According to DFT-HSE06, trigonal Ca1 Ir1 P2 Rh1 [P3_221] has a computed least direct gap of 0.68 eV, a computed band gap with spin-orbit coupling of 0.55 eV and a computed least direct gap with spin-orbit coupling of 0.61 eV. According to DFT-HSE06, tetragonal Al1 Co1 Ga1 O4 [P4_122] has a computed least direct gap of 4.04 eV. Experimentally, In0.5Ga0.5P (phase not stated) has a band gap of 1.8 eV. Experimentally, In0.5Ga0.5P (alloy, F-43m) has a band gap of 1.9 eV (295 K). At the DFT-HSE06 level, chalcopyrite In0.5Ga0.5P [I-42d] shows a computed least direct gap of 1.97 eV and a computed band gap with spin-orbit coupling of 1.95 eV. At the DFT-HSE06 level, monoclinic C8H12CdN6S4 [P2_1/c] shows a computed least direct gap of 4.87 eV and a computed band gap with spin-orbit coupling of 4.86 eV. At the DFT-HSE06 level, tetragonal Cd1 Mg1 Se4 Zn2 [I-4] shows a computed least direct gap of 2.47 eV. At the DFT-HSE06 level, monoclinic Cs1 Ge1 S4 Y1 [P2_1/m] shows a computed least direct gap of 3.29 eV and a computed band gap with spin-orbit coupling of 3.17 eV. At the r2SCAN+rVV10 level, monoclinic P4 Sb2 Zn3 [P2_1] shows a computed least direct gap of 0.36 eV. According to DFT-HSE06, monoclinic Ag2 Cl4 F2 Tc1 [C2/m] has a computed least direct gap of 2.73 eV.